{"compound": "A15 V3Si", "space_group": "Pm-3n", "expt.": "volume = 13.30 Å³/atom (diffraction)", "method": "PBE+rVV10L", "cell volume per atom [Å³/atom]": 12.9}
{"compound": "SrPt2Ga2", "space_group": "I4/mmm", "method": "r²SCAN", "cell volume per atom [Å³/atom]": 20.1}
{"compound": "lead magnesium tungsten oxide (Pb₂MgWO₆)", "space_group": "Fm-3m, cubic", "expt.": "Pb2MgWO6 (Pnma): volume = 12.90 Å³/atom (diffraction)", "method": "PBEsol", "cell volume per atom [Å³/atom]": 12.6}
{"compound": "Hg₂As₃Cl", "space_group": "C2/c, monoclinic", "method": "r²SCAN+rVV10", "cell volume per atom [Å³/atom]": 24.7}
{"compound": "RbMg₂As₂H", "space_group": "I4mm, tetragonal", "method": "r²SCAN", "cell volume per atom [Å³/atom]": 24.1}
{"compound": "Sr₂Mn₂As₂O", "space_group": "P2₁/m, monoclinic", "method": "r²SCAN", "cell volume per atom [Å³/atom]": 23.0}
{"compound": "nickel titanium sulfide (Ni₂TiS₄)", "space_group": "C2/m, monoclinic", "method": "r²SCAN", "cell volume per atom [Å³/atom]": 16.1}
{"compound": "zincblende CdS", "system": "+3% biaxial strain in the (001) plane", "expt.": "unstrained CdS (F-43m): volume = 24.81 Å³/atom (diffraction)", "method": "PBE", "cell volume per atom [Å³/atom]": 26.3}
{"compound": "Na5Fe4O9", "space_group": "Imm2", "method": "r²SCAN+U", "cell volume per atom [Å³/atom]": 13.9}
{"compound": "lithium telluride (Li₂Te)", "space_group": "Fd-3m, cubic", "expt.": "Li2Te (Fm-3m): volume = 22.93 Å³/atom (diffraction)", "method": "r²SCAN", "cell volume per atom [Å³/atom]": 25.5}
{"compound": "YNi2B2C", "space_group": "I4/mmm", "method": "PET-OMAD-S (machine-learned potential)", "cell volume per atom [Å³/atom]": 10.6}
{"compound": "cesium barium niobium oxide (CsBa₂Nb₃O₁₀)", "space_group": "P4/mmm, tetragonal", "expt.": "volume = 15.40 Å³/atom (diffraction)", "method": "r²SCAN", "cell volume per atom [Å³/atom]": 15.6}
{"compound": "chalcopyrite AgAlSe₂", "space_group": "I-42d, tetragonal", "expt.": "volume = 23.83 Å³/atom (diffraction)", "method": "r²SCAN", "cell volume per atom [Å³/atom]": 24.6}
{"compound": "Ca₂Pb intermetallic", "space_group": "Pnma, orthorhombic", "method": "PBE", "cell volume per atom [Å³/atom]": 33.1}
{"compound": "CsPd5AuI2", "space_group": "P4/mmm", "method": "r²SCAN", "cell volume per atom [Å³/atom]": 23.6}
{"compound": "MgZnC", "space_group": "F-43m", "method": "r²SCAN", "cell volume per atom [Å³/atom]": 12.1}